DFT results

formula  space group  case  experimental value  method  result
tantalum rhodium sulfide TaRhS₄  Pmn2₁  -  -  r2SCAN with spin–orbit coupling  spin splitting ΔE_VB 1 meV; spin-orbit-induced spin splitting in the conduction band 0.00 meV; spin-splitting strength α in the conduction band 0.13 eV Å
LiRhSe2  P-3m1  -  -  HSE06  lattice constant a 3.731 angstrom; unit-cell edge length c 5.918 angstrom; theoretical density 6.235 g/cm³; average nearest-neighbour interatomic distance 2.559 angstrom; min. Se–1NN distance 2.499 angstrom; first-shell Se bond distance (max.) 2.739 angstrom
lithium iridium oxide Li₄IrO₅  I4/m  -  -  r2SCAN  formation energy -1.64 eV per atom
C₁₀H₂N₄O₈Pb₃  C2/c  -  -  r2SCAN+rVV10  hull distance 138 meV/atom; atomization energy per atom 5.59 eV per atom; theoretical density 4.43 g/cm³; formation energy E_f calculated with spin–orbit coupling (SOC) -0.632 eV per atom
TiCoGa5  P4/mmm  -  -  r2SCAN  superconducting energy gap 0.059 meV; relative spread of the superconducting gap 180 %; London magnetic penetration depth 49 nm; coherence length 1500 nm; renormalized Sommerfeld coefficient γ_0(1 + λ_ep) 8.4 mJ/(K² mol of formula units); spin-summed Fermi-level DOS 0.36 per eV per atom
Y₂In₂Se₃S₃  P1  -  -  r2SCAN  average distance from S to its 4 nearest neighbors 2.746 angstrom
vacancy-ordered double perovskite cesium hexaiodoplatinate  -  -  a = 11.37 Å (powder)  HSE06  lattice constant a 11.70 angstrom; theoretical density 5.072 g/cm³; average nearest-neighbour interatomic distance 3.003 angstrom
CuAu-ordered copper aluminium diselenide  -  -  CuAlSe2 (chalcopyrite, I-42d): band gap 2.71 eV  sX-LDA  calculated electronic band gap 1.88 eV
AlO(NO₃)  Pbca  -  -  r2SCAN+rVV10  calculated minimum direct band gap 4.60 eV
La-Fe-Bi compound La₃FeBi  R3m  -  -  r2SCAN+rVV10  5d orbital population per La atom (occupied states) 2.3; La 5d-band center vs. E_F (occupied states) -2.20 eV; 4f orbital population per La atom (occupied states) 0.2; La 4f-band center vs. E_F (occupied states) -1.62 eV; 3d orbital population per Fe atom (occupied states) 7.0; Fe 3d-band center vs. E_F (occupied states) -2.07 eV
nickel indium germanide Ni₃In₂Ge  P6/mmm  -  -  AM05  average volume per atom 15.8 Å3/atom
Sn₇Se₅Te₂  R3̄m  under +4.5% shear between [112̄0] and [0001]  -  HSE06  calculated electronic band gap 0.00 eV
Pd-Ag-Zn compound Pd₃AgZn₁₂  P4/mmm  -  -  r2SCAN  calculated electronic band gap 0.00 eV
ScIn(AsO₄)₂  I4̄m2  -  -  r2SCAN  single-axis rms displacement u_rms (Sc, 0 K) 0.041 angstrom; single-axis rms displacement u_rms (In, 0 K) 0.033 angstrom; single-axis rms displacement u_rms (As, 0 K) 0.033 angstrom; single-axis rms displacement u_rms (O, 0 K) 0.058 angstrom
Mn-Cu-Sn compound MnCu₆Sn  Amm2  -  -  r2SCAN  formation energy 0.04 eV per atom
Mg-Ir-Pt-Sn compound Mg₄IrPtSn₂  P6̄m2  substitutional Ni impurity at the Ir site (Ni_Ir), 1 out of 4  -  r2SCAN  electronic density of states near the Fermi level (within about 0.4 eV) 0.207 states/eV per atom
calcium titanium oxide CaTi₄O₉  P4/n  -  -  r2SCAN+rVV10  rigidity modulus 43 GPa; Young's modulus 96 GPa
La-Sc-Pt-Sn compound La₂ScPt₃Sn₄  P4̄m2  -  -  r2SCAN  lightness in the CIE L*a*b* color space 74; redness (a*) 0.00; CIE b* 0.00; C* value in CIELAB color space 0.00
Ru-Cu-Zn compound Ru₂CuZn₉  P4/mmm  -  -  r2SCAN  elastic constant C13 113 GPa; elastic constant C33 171 GPa; elastic constant C44 82.1 GPa; elastic constant C66 99.9 GPa
vanadium niobium oxide VNbO₄  I4̄m2  substitutional Sn impurity at the Nb site (Sn_Nb), 20% Sn substitution  -  PBEsol+DMFT  maximum long-time d-shell magnetic moment in the paramagnetic phase 1.894 μ_B; largest unscreened (instantaneous) d-shell local moment 2.143 μ_B
SrV3(BO3)4  P1  -  -  r2SCAN+U  bulk/shear modulus ratio 2.48; longitudinal sound velocity v_L 8.08 km/s; transverse elastic wave velocity v_t 4.14 km/s; mean sound speed 4.63 km/s; θ_Debye 638 K; minimum lattice thermal conductivity κ_min 1.9 W/m-K
Ni-Pt-Cu compound Ni₅Pt₂Cu₂  C2/m  -  -  r2SCAN  average Bader volume of Ni 10.6 Å3; average Bader volume of Pt 16.8 Å3; average Bader volume of Cu 10.5 Å3
Mo-Cr-Mn-Al compound MoCr₂MnAl₂  P4mm  -  -  r2SCAN  average Bader volume of Mo 19.2 Å3; average Bader volume of Cr 14.3 Å3; average Bader volume of Mn 13.7 Å3; average Bader volume of Al 11.1 Å3
BiFe(AsO₄)₂  I4̄m2  -  -  r2SCAN+U  average Bader volume of Bi 15.0 Å3; average Bader volume of Fe 8.5 Å3; average Bader volume of As 7.9 Å3; average Bader volume of O 14.1 Å3